{"formula": "SrV4O10", "sg": "Cm, monoclinic", "xc": "r2SCAN+U", "spontaneous magnetization [T]": 0.12}
{"formula": "CrSbSe3", "sg": "Pnma", "xc": "r2SCAN+rVV10", "spontaneous magnetization [T]": 0.30, "experiment": "net moment = 0.6 μB/atom (at 1.8 K, by magnetometry, on a polycrystal)"}
{"formula": "Ba2CuIn3", "sg": "Cm", "xc": "r2SCAN", "spontaneous magnetization [T]": 0.024, "degree of spin polarisation at the Fermi energy [%]": 3}
{"formula": "Ti5CrRu6", "sg": "Immm, orthorhombic", "xc": "r2SCAN", "spontaneous magnetization [T]": 0.15, "degree of spin polarisation at the Fermi energy [%]": 48}
{"formula": "CeAgP4O12", "sg": "P21/c", "xc": "r2SCAN+U", "spontaneous magnetization [T]": 0.048}
{"formula": "Ni14AlGe", "sg": "P4/mmm, tetragonal", "xc": "r2SCAN", "spontaneous magnetization [T]": 0.54, "degree of spin polarisation at the Fermi energy [%]": -75}
{"formula": "La2Rh", "sg": "R-3m, rhombohedral", "xc": "r2SCAN", "spontaneous magnetization [T]": 0.050, "degree of spin polarisation at the Fermi energy [%]": -2}
{"formula": "HgPaI6", "sg": "C2/m, monoclinic", "xc": "r2SCAN+rVV10", "spontaneous magnetization [T]": 0.035}
{"formula": "RhPd14Zn", "sg": "Amm2, orthorhombic", "xc": "r2SCAN", "spontaneous magnetization [T]": 0.30, "degree of spin polarisation at the Fermi energy [%]": -58}
{"formula": "Rb3BaAc2O6", "sg": "C2/m, monoclinic", "xc": "r2SCAN", "spontaneous magnetization [T]": 0.045, "degree of spin polarisation at the Fermi energy [%]": -99}
{"formula": "Mn2O3F", "sg": "C2, monoclinic", "xc": "r2SCAN+U", "spontaneous magnetization [T]": 1.35, "degree of spin polarisation at the Fermi energy [%]": 100}
{"formula": "Ba5Rh2O9", "sg": "P321, trigonal", "xc": "r2SCAN", "spontaneous magnetization [T]": 0.089, "degree of spin polarisation at the Fermi energy [%]": -100}
{"formula": "Ce6PuO12", "sg": "R-3, rhombohedral", "xc": "r2SCAN+U", "spontaneous magnetization [T]": 0.31, "degree of spin polarisation at the Fermi energy [%]": 100}
{"formula": "K2VBr4", "sg": "Cmmm, orthorhombic", "xc": "r2SCAN+U+rVV10", "spontaneous magnetization [T]": 0.14}
{"formula": "TlV2Br6", "sg": "C2/m, monoclinic", "xc": "r2SCAN+U+rVV10", "spontaneous magnetization [T]": 0.21, "degree of spin polarisation at the Fermi energy [%]": 100}
{"formula": "BaNpS3", "sg": "Pnma", "xc": "r2SCAN+rVV10", "spontaneous magnetization [T]": 0.25}